Computed values

Crystal	Space group	Case	Theory	Result	measured
InAlN2	Pna21	+2% [010] uniaxial strain	PBE	volume 13.2 Å³ per atom	-
α-LaB3O6	-	compare: structure	RPBE	band gap in RPBE 4.29 eV	-
Sr3Al2O6	I4/mmm	-	an independent-particle absorption spectrum (r2SCAN, shifted to HSE06's gap)	birefringence at 589 nm 0.026; refractive index at 589 nm 1.82; computed height of the onset of absorption above the band gap 0.98 eV	Sr3Al2O6 (Pa-3): refractive index 1.728 (powder, at 589 nm, grain immersion)
(211) vacancy-ordered double perovskite Cs2SnCl6 surface	-	-	r2SCAN+rVV10	surface energy 0.26 J/m²	-